Cu2SrSnSe4 (space group I-42m, no. 121) by HSE06 hybrid DFT => volume 25.5 Å³/atom
Pt5Cu2Sn (space group Pbam, no. 55) by r2SCAN meta-GGA => volume 15.0 Å³/atom
Re5CN (space group P-3m1, no. 164) by r2SCAN meta-GGA => volume 11.9 Å³/atom
Sr3LaAl8 (space group R3m) by r2SCAN meta-GGA => volume 23.1 Å³/atom
Ba4Pt3Au (space group Pmm2) by r2SCAN meta-GGA => volume 30.5 Å³/atom
SrThI6 (space group R-3, no. 148) by DFT (PBEsol) => volume 44.9 Å³/atom
La2NiRh3Sb4 (space group P-4m2, no. 115) by r2SCAN meta-GGA => volume 21.6 Å³/atom
BaLaCuO4 (space group I4mm, no. 107) by MACE-MPA-0 (machine-learned potential) => volume 14.7 Å³/atom
silver arsenate (space group P-43n, no. 218) by SG4 => volume 14.2 Å³/atom; vs observed: volume 14.31 Å³/atom (diffraction)
Ca5MgCl12 (space group C2/m, no. 12) by r²SCAN+rVV10 => volume 26.5 Å³/atom
Ni2CuSi (space group Fm-3m, no. 225) by r2SCAN meta-GGA => volume 10.7 Å³/atom
LiTaIr2 (space group Fm-3m, no. 225), no spin by r2SCAN meta-GGA => volume 14.3 Å³/atom
Cs4WS5 (space group P21/m) by r2SCAN meta-GGA => volume 41.7 Å³/atom
C10H9N3O4 (space group P-1, no. 2) by r²SCAN+rVV10 => volume 9.2 Å³/atom
Ir12In2Si7 (space group P-6) by r2SCAN meta-GGA => volume 14.8 Å³/atom
NaGeNO (space group Pmmn, no. 59) by MACE-MPA-0 (machine-learned potential) => volume 11.0 Å³/atom
Ga2Sb4N3P3 (space group P3m1, no. 156) by r2SCAN meta-GGA => volume 20.7 Å³/atom
NaGaGe2O6 clinopyroxene by HSE06 hybrid DFT => volume 11.5 Å³/atom; vs observed: volume 11.46 Å³/atom (293 K, diffraction)
HfMgTi2Sb2 (space group I4mm) by SevenNet-0 (machine-learned potential) => volume 21.0 Å³/atom
Li2MnNpCl8 (space group P2/m, no. 10) by r²SCAN+U+rVV10 => volume 23.3 Å³/atom
Mg5PdSn (space group P4/mmm, no. 123) by r2SCAN meta-GGA => volume 21.4 Å³/atom
Hf2AuAl3 (space group R-3m, no. 166) by r2SCAN meta-GGA => volume 17.2 Å³/atom
zinc-blende SrO (space group F-43m) by r2SCAN meta-GGA => volume 21.8 Å³/atom; vs observed: SrO (Fm-3m): volume 17.01 Å³/atom (diffraction)
BaAs2 (space group Pc, no. 7) by r²SCAN+rVV10 => volume 29.4 Å³/atom; vs observed: volume 28.99 Å³/atom (diffraction)